Computed values

## Si-I, O–B defect pair (O_i–B_Si)
HSE06 results
M_tot (q = -1): 0 μB

## LiNbO2 (P63/mmc, hexagonal), -2% axial strain in the [11-20] direction
r²SCAN results
cell volume per atom: 9.4 Å3/atom
expt.: unstrained LiNbO2 (P63/mmc): volume 9.66 Å³/atom (diffraction)

## LaRh3Zn2 (P6/mmm, hexagonal)
r²SCAN results
Zn 3d PDOS per atom integrated over occupied states: 9.9
EF-referenced center of mass of the occupied Zn 3d partial DOS: -7.13 eV

## Ti33.33O66.67 glass, Ti-site Ga (Ga_Ti), mean over sites, Fermi level at the valence band's top, against α-Ga and ω-Ti
r²SCAN results
remark: the same calculation in HSE06 failed its lab check; a learned potential made the glass
defect formation energy (q = 0): 5.80 eV
defect formation energy (q = -1): 6.29 eV
defect formation energy (q = -2): 9.21 eV
defect formation energy (q = -3): 12.29 eV